Be1 Ca2 O7 Si2 (P-421m) / r2SCAN, quasi-harmonic to first order, at constant pressure, with the electrons' part, if any / heat capacity at constant pressure at 300 K by r2SCAN: 198 J/(mol K)
orthorhombic cesium lead chloride (CsPbCl3) (Pnma) / r2SCAN+rVV10, quasi-harmonic to first order, at constant pressure, with the electrons' part, if any / heat capacity at constant pressure at 300 K by r2SCAN: 127.5 J/(mol K) [measured: heat capacity = 121.4 J/(mol K) (298 K, pulse transient)]
In1 Ni4 Tm1 (F-43m) / r2SCAN, quasi-harmonic to first order, at constant pressure, with the electrons' part, if any / heat capacity at constant pressure at 300 K by r2SCAN: 147.6 J/(mol K)
C2 Fe1 Tb1 (Amm2) / r2SCAN, quasi-harmonic to first order, at constant pressure, with the electrons' part, if any / heat capacity at constant pressure at 300 K by r2SCAN: 75.6 J/(mol K)
cubic ceria (CeO2) / r2SCAN, quasi-harmonic to first order, at constant pressure, with the electrons' part, if any / heat capacity at constant pressure at 300 K by r2SCAN: 63.6 J/(mol K) [measured: heat capacity = 61.5 J/(mol K) (298 K)]
CaPb3Te4 (Pm-3m) / r2SCAN, quasi-harmonic to first order, at constant pressure / heat capacity at constant pressure at 300 K by r2SCAN: 204.8 J/(mol K)
BaCo2Ge2O7 (Cmcm) / r2SCAN, quasi-harmonic to first order, at constant pressure, with the electrons' part, if any / heat capacity at constant pressure at 300 K by r2SCAN: 230 J/(mol K)
B2 Co3 Tm1 (P6/mmm) / r2SCAN, quasi-harmonic to first order, at constant pressure, with the electrons' part, if any / heat capacity at constant pressure at 300 K by r2SCAN: 124.8 J/(mol K)
K3BaSbTe (Pmmn) / r2SCAN+rVV10, quasi-harmonic to first order, at constant pressure, with the electrons' part, if any / heat capacity at constant pressure at 300 K by r2SCAN: 154.2 J/(mol K)
VO (vanadium monoxide) (Pmmn) / r2SCAN, quasi-harmonic to first order, at constant pressure, with the electrons' part, if any / heat capacity at constant pressure at 300 K by r2SCAN: 39.8 J/(mol K) [measured: VO (Fm-3m): heat capacity = 10.86 cal/(mol K) (298 K)]